DFT results

[MACE-MPA-0 (machine-learned potential)] SrCuAgGeSSe3 [P1]: volume per atom = 24.0 Å3/atom
[r2SCAN meta-GGA] RhIr3Si4 [No. 6]: volume per atom = 14.0 Å3/atom
[SCAN+rVV10] Ta2CrMn [Fm-3m]: volume per atom = 14.1 Å3/atom
[r2SCAN meta-GGA] Hf6RhIr5 [C2/m]: volume per atom = 17.8 Å3/atom
[rVV10] InCl2Br [C2/m]: volume per atom = 28.4 Å3/atom
[r2SCAN meta-GGA] Ba2In2O5 [No. 121]: volume per atom = 17.4 Å3/atom [lab value: Ba2In2O5 (Ima2): volume = 16.97 Å³/atom (diffraction)]
[r2SCAN+rVV10] Ra2AuAs [No. 225]: volume per atom = 33.5 Å3/atom
[HSE06+D3] Cs2Pt [No. 164]: volume per atom = 40.2 Å3/atom
[r2SCAN+U+rVV10] Rb2WBr2F4 [I4/mmm]: volume per atom = 22.8 Å3/atom
[r2SCAN meta-GGA] Rb2KHgF6 [No. 2]: volume per atom = 19.2 Å3/atom
[r2SCAN+U] Na2CoCl6 [No. 14]: volume per atom = 22.3 Å3/atom
[r2SCAN meta-GGA] Bi16CuZr15O56 [No. 1]: volume per atom = 14.8 Å3/atom
[SCAN+rVV10] MnZnSe2 [No. 115] (remark: not the ground state): volume per atom = 23.2 Å3/atom
[DFT (PBEsol)] Sc6Zr3SO2 [No. 12]: volume per atom = 18.4 Å3/atom
[BEEF-vdW] LaZnPS [No. 166]: volume per atom = 23.8 Å3/atom
[r2SCAN+SOC] IrCu [No. 12]: volume per atom = 13.1 Å3/atom
[r2SCAN meta-GGA] Ti4CN3 [No. 13]: volume per atom = 9.6 Å3/atom
[r2SCAN meta-GGA] Mg5Pd3Zn [No. 193]: volume per atom = 16.8 Å3/atom
[PET-OMat-S (machine-learned potential)] rhombohedral LaGaO3, (0001)-plane biaxial strain: +1.2%: volume per atom = 12.4 Å3/atom [lab value: unstrained LaGaO3 (R-3c): volume = 11.91 Å³/atom (diffraction)]
[r2SCAN meta-GGA] LaCu0.875Al0.125O3 [R-3c], random alloy: volume per atom = 11.4 Å3/atom
[r2SCAN meta-GGA] Li4MgPt2Al [P-4m2]: volume per atom = 14.4 Å3/atom
[DFT (PBEsol)] AgCu2SiS4 [No. 121]: volume per atom = 18.2 Å3/atom
[DFT (PBEsol)] Mg2Mo4NiRh5 [No. 139], (001)-plane biaxial strain: +1%: volume per atom = 14.4 Å3/atom
[DFT (PBEsol)] RbCrVCl6 [No. 163]: volume per atom = 27.1 Å3/atom
[r2SCAN meta-GGA] Sc2Ni2Ga [No. 71]: volume per atom = 15.8 Å3/atom
[r2SCAN meta-GGA] ordered LaNi2Ga1.5Al0.5 [No. 115]: volume per atom = 17.4 Å3/atom
[r2SCAN meta-GGA] YCu3O6 [No. 12]: volume per atom = 12.8 Å3/atom
[r2SCAN meta-GGA] La2Ni4P3 [No. 119]: volume per atom = 16.3 Å3/atom
[r2SCAN meta-GGA] Ga2GeO5 [P2/m]: volume per atom = 10.5 Å3/atom
[rVV10] H5NBr2 [No. 44]: volume per atom = 15.8 Å3/atom
[PET-OMat-S (machine-learned potential)] YCuSn [P4/nmm]: volume per atom = 22.2 Å3/atom
[r2SCAN meta-GGA] HfSn2GeO8 [No. 121]: volume per atom = 10.9 Å3/atom